Crystal; Space group; Case; expt.; Method; Remark; Computed band gap [eV]
Pb2Ti3Zr3B; P-62m, hexagonal; -; -; DFT (r2SCAN); -; 0.00
Cu2HgGeSe3S; Cm; -; -; hybrid DFT (HSE06); -; 0.62
CuNa5O2Se; P4/mmm, tetragonal; -; -; DFT (r2SCAN); -; 1.93
Zn2Pb2S3Te; Amm2, orthorhombic; -; -; DFT (PBEsol); -; 0.21
InAlSb2; P-4m2; -; -; hybrid DFT (HSE06); -; 1.15
Sc2AgTlTe4; Cmcm, orthorhombic; -; -; DFT (r2SCAN); -; 0.50
PtTeO4; C2/c; -; -; hybrid DFT (HSE06); -; 2.05
ErPaN2Se; I4mm; -; -; DFT (r2SCAN); 4f levels left out; 1.91
zinc-blende CdTe; F-43m, cubic; -; band gap 1.44 eV; hybrid DFT (HSE06); -; 1.57
CaPH; P21/m, monoclinic; -; -; hybrid DFT (HSE06); -; 1.28
SrLaO2Br; I4mm, tetragonal; -; -; DFT (PBEsol); -; 3.04
AlYF6; Fm-3m, cubic; -; -; HISS; -; 10.70
C10H17AuCuN6O; P-1, triclinic; -; -; r²SCAN+rVV10; -; 1.80
PaAcSr2O6; P21/c, monoclinic; -; -; DFT (r2SCAN); -; 3.79
Ga3B2SbN3As3; P31m, trigonal; under 4.5 GPa; -; PBEsol+D3(BJ); -; 0.00
Al2Bi2Cs2O7; P-3m1, trigonal; -; -; hybrid DFT (HSE06); -; 4.71